DFT results

rock-salt YS [Fm-3m]
functional: SCAN
N(E) within ~0.4 eV of E$_{F}$: 0.400 states/eV per atom

tetragonal Al$_{2}$GaN$_{3}$ [I4/mmm], uniaxially strained by +1% along [100]
functional: DFT-PBEsol
calculated lowest direct bandgap: 3.240 eV
experiment: Al2GaN3 (alloy, P63mc): band gap = 4.87 eV (film, optical transmittance and reflectance)

monoclinic magnesium oxalate (MgC$_{2}$O$_{4}$) [P2$_{1}$/c]
functional: r2SCAN+rVV10
mass per unit volume: 2.70 g/cc
energy relative to competing phases: 96 meV atom⁻¹
atomization energy per atom: 5.91 eV per atom

strontianite (strontium carbonate)
functional: DFT-HSE06
calculated lowest direct bandgap: 6.50 eV
mass per unit volume: 3.74 g/cc
energy relative to competing phases: -461 meV atom⁻¹
experiment: density = 3.7 g/cm³ (strontianite, 298 K)

As$_{2}$EuNi$_{2}$ [No. 139]
functional: DFT-r2SCAN
shear modulus of elasticity: 43 GPa
Young's modulus of elasticity: 111 GPa

MoS$_{2}$ incorporating 30% WS$_{2}$ and 10^20.7 niobium atoms per cm³, grown at 1100 °C with anion share 0.75 under a hydrogen pressure of 10^−4 bar and subsequently heat-treated at 675 °C
functional: HSE06 defect energies with mass action
remark: hydrogen from H2 or its compound with the anion, whichever gives it the lower chemical potential; an upper limit
log10 of the compensating charge density in e/cm³: 12

monoclinic MoV$_{2}$O$_{8}$ [C2/m]
functional: DFT-r2SCAN
magnetization M: 0.00 μ_B/atom

tetragonal ScAsTe [P4/nmm]
functional: r2SCAN+rVV10
mean atomic volume: 22.0 Å^3/atom

tetragonal RuCsAs [P4/nmm]
functional: r2SCAN+rVV10
mass per unit volume: 4.93 g/cc
atomization energy per atom: 3.96 eV per atom

cubic Rh$_{3}$ScC [Pm-3m]
functional: DFT-r2SCAN
mass per unit volume: 8.98 g/cc
energy relative to competing phases: 79 meV atom⁻¹
total DOS at the Fermi energy: 0.09 per eV per atom

CsCl-type titanium aluminide
functional: DFT-PBEsol
remark: doubtful: the cell is unstable against strain in DFT
C$_{11}$: 83.86 GPa
C$_{12}$: 136.1 GPa
C$_{44}$: 74.86 GPa

rhombohedral BAlAsBi [R3m]
functional: WC
remark: doubtful: the gap is so narrow that the bands may be inverted
CBM effective mass: 0.03 m_e

cubic WAgCs$_{2}$Br$_{6}$ [Fm-3m]
functional: r2SCAN+rVV10
magnetization M: 0.00 μ_B/atom

tetragonal GaAlNa [P4/nmm], lattice parameters set to NaAlSi values
functional: revPBE+D3(BJ)
N(E) within ~0.2 eV of E$_{F}$: 0.378 states/eV per atom

orthorhombic ordered Ge$_{0.125}$Si$_{0.875}$ [Pmm2]
functional: DFT-PBE
lowest ω$_{opt}$(Γ) (< 0 if imaginary): 108.3 cm-1

Al-doped 4H-SiC (N_Al = 10^18.9 cm⁻³, T$_{growth}$ = 2100 °C, anion share = 1)
functional: our DFT code (r2SCAN)
log10 p (cm^-3): 18.16
acceptor ionization energy E$_{A}$: 0.160 eV
supersaturation (μ − μ$_{sat}$): -1.42 eV

B2 ruthenium aluminide [Pm-3m]
functional: RPBE
N(E) within ~0.2 eV of E$_{F}$: 0.833 states/eV per atom
average electron speed at the Fermi level: 5.342 10⁵ m/s
Drude ħω_p (rms average over x, y and z): 7.590 eV
ρ$_{0λ}$ averaged over transport directions: 5.677 10⁻¹⁶ Ω m²

titanium aluminum carbide 312 MAX phase
functional: DFT-r2SCAN
mean atomic volume: 12.7 Å^3/atom

10^20.64 cm⁻³ Nb-doped WSe$_{2}$ from growth at 1100 °C and anion share 0.7
functional: VASP (PBEsol with hybrid band edges)
remark: an upper limit
log10 of the compensating charge density in e/cm³: 12

MgGeN2 [P3m1]
functional: DFT-PBEsol
remark: doubtful: the gap is so narrow that the bands may be inverted
CBM effective mass: 0.11 m_e

LiTaRu2 [Fm-3m]
functional: DFT-PBE
N(E) within ~0.2 eV of E$_{F}$: 0.842 states/eV per atom
average electron speed at the Fermi level: 3.923 10⁵ m/s
isotropic shear modulus μ (Hill approximation): 67.48 GPa
isotropic Young's modulus in the Voigt–Reuss–Hill (VRH) scheme: 181.2 GPa
C$_{11}$: 287.6 GPa
C$_{12}$: 143.5 GPa

cubic trichromium silicide (Cr$_{3}$Si) [Fm-3m], (110) surface, 6.0 Å slab
functional: DFT-PBE
remark: doubtful
N(E) within ~0.2 eV of E$_{F}$: 0.824 states/eV per atom
spin polarisation near the Fermi level: 6.61 %
max. atomic spin moment m$_{s}$: 2.108 μB

hexagonal NiScP [P-6m2]
functional: DFT-r2SCAN
magnetization M: 0.00 μ_B/atom

monoclinic BiSb$_{3}$Se$_{2}$Te$_{4}$ [Cm], 2D sheet, 2-layer
functional: PBE+D3(BJ)
energy of cleavage: 0.45 J m⁻²

hexagonal MgCsSb [P-6m2]
functional: at 0 K, r2SCAN+rVV10
largest linear electro-optic coefficient at constant strain: 3.72 pm/V
largest n³r at constant strain: 73.4 pm/V
clamped n³r/ε in the optimal direction (ε parallel to the applied field): 7.01 pm/V

α-sodium ferrite
functional: r2SCAN+U+rVV10
mean atomic volume: 10.5 Å^3/atom
experiment: NaFeO2 (Pna21): volume = 13.60 Å³/atom (diffraction)

orthorhombic PtRhNiGe [Fmmm]
functional: DFT-r2SCAN
mean atomic volume: 13.4 Å^3/atom

monoclinic Na$_{7}$H$_{2}$P$_{3}$O$_{12}$ [Pc]
functional: DFT-HSE06
calculated lowest direct bandgap: 5.70 eV

monoclinic AlLi$_{3}$GeO$_{5}$ [Cm]
functional: r2SCAN+rVV10
mass per unit volume: 4.15 g/cc
energy relative to competing phases: 41 meV atom⁻¹
atomization energy per atom: 5.17 eV per atom

Cs2PbCl6 [Fm-3m]
functional: DFT-PBEsol
calculated lowest direct bandgap: 1.322 eV

monoclinic P$_{4}$S$_{3}$Br$_{2}$ [C2]
functional: r2SCAN+D4
magnetization M: 0.00 μ_B/atom

tetragonal Sn$_{2}$PtMn$_{5}$ [P4/mmm]
functional: DFT-PBE
mean atomic volume: 15.1 Å^3/atom